First-principles data

With GW (G0W0 from PBEsol), we obtain for calcite-type ScBO3 a computed band gap of 7.1 eV.
Calculations on V2Tl4O7 (P-3m1) with HSE06 hybrid DFT yield a computed band gap of 3.1 eV.
With r2SCAN meta-GGA, we obtain for Au2La (P6/mmm) a density of 12.14 g/cm³, an energy above competing phases of -50 meV/atom, a cohesive energy of 4.48 eV/atom and a states at Fermi level of 0.72 per eV per atom.
Calculations on BiSbTe3 (R3m) with r2SCAN, of the electrons alone, at long wavelengths yield a birefringence of 1.248 and a refractive index of 5.448.
Calculations on MnNiBi2O6 (R3) with r2SCAN+U yield a density-of-states mass of the electrons of 0.88 mₑ, an electrons' least distance to the next band, among the states near their edge of 1.32 eV, an electron mass in the lightest direction of 0.69 mₑ, an electron mass in the heaviest direction of 0.72 mₑ, an electrons' distance to the next band at their edge of 1.50 eV and a density-of-states mass of the holes of 4.93 mₑ.
Calculations on a two-dimensional crystal of WSSe (P-3m1) (3 layers) with MACE-MPA-0+D3(BJ) (machine-learned potential) yield a cleavage energy of 0.6 J/m².
With r2SCAN meta-GGA, we obtain for NaIn2AlF6 (Fm-3m) a computed band gap of 3.5 eV.
Calculations on TiSnPb2S6 (Amm2) with HSE06 hybrid DFT yield a computed band gap of 1.9 eV.
With vdW-DF-cx, we obtain for RhNaRb2F6 (Fm-3m) a mean electron mass of 1.95 electron masses.
Calculations on ULi4K2O6 (P-3m1) with r2SCAN meta-GGA yield a density of 4.14 g/cm³, an energy above competing phases of 155 meV/atom and a cohesive energy of 4.66 eV/atom.
Calculations on Pb2Li4Si3O12 (R-3c) with r2SCAN meta-GGA yield a mean electron mass of 0.55 electron masses.
Calculations on La2Ni3CuP4 (P-4m2) with a learned potential, at 300 K with vibrations, on a structure that the potential relaxed and DFT didn't yield a volume at 300 K with vibrations by a learned potential of 15.73 Å³ per atom.
With r2SCAN+U, we obtain for Mn7Pr8O24 (P-1) a density of 6.76 g/cm³ and a states at Fermi level of 0.068 per eV per atom.
With r2SCAN meta-GGA, we obtain for Na3W4O12 (Im-3) a net moment of 0.0 μB per atom.
With DFT (PBEsol), we obtain for B2 AlIr (-1.5% biaxial strain in the (001) plane, other dimensions held) (remark: doubtful) a resistivity from phonons at 300 K (in the basal plane) of 3.471 μΩ cm, a resistivity from phonons at 300 K (along c) of 3.588 μΩ cm, an electron-phonon coupling constant λ of 0.114 and an electrons' mean free path at 300 K of 113.4 nm.
Calculations on PtHfSi (F-43m) (+2.4% biaxial strain in the (001) plane, other dimensions held) with GLLB-SC yield a computed band gap of 1.4 eV.
With r2SCAN meta-GGA, we obtain for SnZn3Ir2 (Cmcm) a density of 10.91 g/cm³, a cohesive energy of 3.84 eV/atom and a states at Fermi level of 0.34 per eV per atom.
Calculations on CdLi2GeSe4 (I-42m) with DFT (PBEsol) yield a computed band gap of 1.2 eV. Experimentally, CdLi2GeSe4 (Pna21) has a band gap of 2.5 eV (powder, diffuse reflectance).
With r2SCANh, we obtain for Sr2TiO4 (P21/c) a volume of 15 Å³ per atom. Measurements on Sr2TiO4 (I4/mmm) find a volume of 13.58 Å³/atom (diffraction).
With HSE (33% exact exchange) defect energies in mass action, we obtain for ZnTe, doped with 10^19 cm⁻³ P, grown at 1000 °C with anion share 0.1 a log10 of the holes per cm³ of 18.98, a log10 of the compensating charge per cm³ of 17.49, a log10 of the solubility per cm³ of 19.72 and a supersaturation of -0.328 eV.
With r2SCAN meta-GGA, we obtain for Föppl-structure Li2O2 a volume of 8 Å³ per atom. In experiments on Li2O2 (P63/mmc), the volume is 8.47 Å³/atom (diffraction).
Calculations on β-tin Si with LDA (VWN) yield a density of states within about 0.2 eV of the Fermi level of 0.354 states/eV per atom and a mean Fermi velocity of 12.78 10⁵ m/s.
Calculations on rock-salt TaC (Fm-3m) (+1.6% biaxial strain in the (001) plane) with DFT (PBE) yield a density of states within about 0.2 eV of the Fermi level of 0.324 states/eV per atom, a mean Fermi velocity of 9.424 10⁵ m/s, an energy relative to the unstrained cell of 13.17 meV/atom and a mean in-plane stress, positive in tension of 11.66 GPa.
Calculations on K3AsO3 (P213) (temperature: 300) with Boltzmann equation in r2SCAN yield a mean lattice thermal conductivity in r2SCAN at 300 K of 0.71 W/(m K), a lattice thermal conductivity in its worst direction at 300 K by the Boltzmann equation in r2SCAN of 0.71 W/(m K), a ratio of the best direction's lattice thermal conductivity to the worst's at 300 K by the Boltzmann equation in r2SCAN of 1.00, a mean width of the phonons, as a share of their frequency, at 300 K by the Boltzmann equation in r2SCAN of 5.5 % and a share of the lattice thermal conductivity that is tunnelling between modes at 300 K by the Boltzmann equation in r2SCAN of 44 %.